Simulation summary

Formula  Space group  System  Functional  V/N [Å^3/atom]  experimental value
Be4CdS5  I-4m2, no. 119  -  r2SCAN  16.3  -
AlVW2O8  P2/c, no. 13  -  r2SCAN+U  10.4  -
Ca2ZnO3  P-3m1  -  vdW-DF-C09  12.2  -
PtAgC  P-1, no. 2  -  r2SCAN  14.4  -
Mo2Co2PtNi  P4/mmm, no. 123  -  PET-OMat-S (machine-learned potential)  13.3  -
V6NiPd  Pm-3, no. 200  -  r2SCAN  13.2  -
MgZr3N  Pmmm, no. 47  -3.6% biaxial strain in the (100) plane  HSE06  18.0  -
fluorite NpO2  -  -  r2SCAN  13.3  volume = 13.37 Å³/atom (diffraction)
Al2Ga2N3P  Cm, no. 8  -  HSE06  12.9  -
Rb2KBr3  P-3m1  -  HSE06  40.6  -
Ba2Sr3LaTe6  C2/m, no. 12  -  r2SCAN+rVV10  38.1  -
Ag2Zn2AlGaTe6  P1, no. 1  -  r2SCAN  30.0  -
CeMnSi2  Cmcm  -  r2SCAN  18.7  volume = 18.06 Å³/atom (diffraction)
Sr2Ca2Pd3  C2/m, no. 12  -  r2SCAN  27.0  -
MnFeIn2O6  P21/c  -  r2SCAN  10.8  -
Gd3Lu13O24  C2, no. 5  -  r2SCAN  14.2  -